{"formula": "Rb2MoO4 (Pnma, 28 atoms per cell, 290 K, synchrotron X-ray powder diffraction)", "source": "experimental", "volume of the conventional unit cell [Å³]": 572.5}
{"formula": "PdPb2 (C16, I4/mcm, 12 atoms per cell)", "source": "experimental", "volume of the conventional unit cell [Å³]": 275.4}
{"formula": "Ca3V2Si3O12 (garnet, Ia-3d, 160 atoms per cell, 298 K, X-ray diffraction)", "source": "experimental", "volume of the conventional unit cell [Å³]": 1758}
{"formula": "Cs2TiBr6 (Fm-3m, 36 atoms per cell)", "source": "experimental", "volume of the conventional unit cell [Å³]": 1218}
{"formula": "HgS (zincblende, F-43m, Z = 4)", "source": "experimental", "volume of the conventional unit cell [Å³]": 196.6}
{"formula": "K8SnSb4 (Fd-3m, 104 atoms per cell, diffraction)", "source": "experimental", "volume of the conventional unit cell [Å³]": 4314}
{"formula": "EuH2C2O6 (Amm2, Z = 4, 101 K, diffraction)", "source": "experimental", "volume of the conventional unit cell [Å³]": 576.6}
{"formula": "CuRhO2 (CsCl2I type, R-3m, hexagonal axes, 12 atoms per cell)", "source": "experimental", "volume of the conventional unit cell [Å³]": 140.6}
{"formula": "CuBi2O4 (P4/ncc, Z = 4, diffraction)", "source": "experimental", "volume of the conventional unit cell [Å³]": 417.1}
{"formula": "C6H9O4N (Pna21, 80 atoms per cell, 291 K, diffraction)", "source": "experimental", "volume of the conventional unit cell [Å³]": 815.4}
{"formula": "VSe (NiAs type, P63/mmc, 4 atoms per cell)", "source": "experimental", "volume of the conventional unit cell [Å³]": 69.03}
{"formula": "Rb9O2 (P21/m, 22 atoms per cell, diffraction)", "source": "experimental", "volume of the conventional unit cell [Å³]": 1325}
{"formula": "SrVSi2O7 (Cmcm, Z = 4, diffraction)", "source": "experimental", "volume of the conventional unit cell [Å³]": 550.9}
{"formula": "YPtBi (half-Heusler, F-43m, Z = 4, powder X-ray diffraction)", "source": "experimental", "volume of the conventional unit cell [Å³]": 294.1}
{"formula": "TiC (Fm-3m, Z = 4, recommended value from several X-ray determinations)", "source": "experimental", "volume of the conventional unit cell [Å³]": 80.06}
{"formula": "BaCdSb2 (SrZnBi2 type, I4/mmm, Z = 4, single crystal, X-ray diffraction)", "source": "experimental", "volume of the conventional unit cell [Å³]": 501.9}
{"formula": "PbCl2 (Pnma, Z = 4)", "source": "experimental", "volume of the conventional unit cell [Å³]": 310.9}
{"formula": "YCI (C2/m, 12 atoms per cell, diffraction)", "source": "experimental", "volume of the conventional unit cell [Å³]": 288.4}
{"formula": "SiC (6H, P63mc, 12 atoms per cell, 300 K)", "source": "experimental", "volume of the conventional unit cell [Å³]": 124}
{"formula": "Ba2NdMoO6 (P-1, 10 atoms per cell, diffraction)", "source": "experimental", "volume of the conventional unit cell [Å³]": 153.6}
{"formula": "UBe13 (Fm-3c, 112 atoms per cell, annealed 5 d at 950 C)", "source": "experimental", "volume of the conventional unit cell [Å³]": 1078}
{"formula": "Cs3CrF7 (P4/mbm, Z = 2, diffraction)", "source": "experimental", "volume of the conventional unit cell [Å³]": 439.7}
{"formula": "Nb (body-centred cubic, Im-3m, 2 atoms per cell)", "source": "experimental", "volume of the conventional unit cell [Å³]": 35.87}
{"formula": "KNaFeSi4O10 (P-1, Z = 2, diffraction)", "source": "experimental", "volume of the conventional unit cell [Å³]": 469.1}
{"formula": "NdNiB5O10 (P21/c, 68 atoms per cell, diffraction)", "source": "experimental", "volume of the conventional unit cell [Å³]": 616.3}
{"formula": "BaSi2Ni2 (Cmcm, Z = 4, diffraction)", "source": "experimental", "volume of the conventional unit cell [Å³]": 394}
{"formula": "Al3Pd2 (δ, P-3m1, 5 atoms per cell)", "source": "experimental", "volume of the conventional unit cell [Å³]": 79.95}
{"formula": "USiO4 (coffinite (zircon type), I41/amd, Z = 4, 298 K, X-ray diffraction)", "source": "experimental", "volume of the conventional unit cell [Å³]": 306.4}
{"formula": "La2SrCu2O6 (I4/mmm, Z = 2)", "source": "experimental", "volume of the conventional unit cell [Å³]": 296.4}
{"formula": "Cs2HfCl6 (Fm-3m, Z = 4, 12 K, powder X-ray diffraction)", "source": "experimental", "volume of the conventional unit cell [Å³]": 1092}
{"formula": "SmSnPt (Pnma, Z = 4, powder X-ray diffraction)", "source": "experimental", "volume of the conventional unit cell [Å³]": 269.1}
{"formula": "C18H19 (P-1, 74 atoms per cell, 133 K, diffraction)", "source": "experimental", "volume of the conventional unit cell [Å³]": 653.1}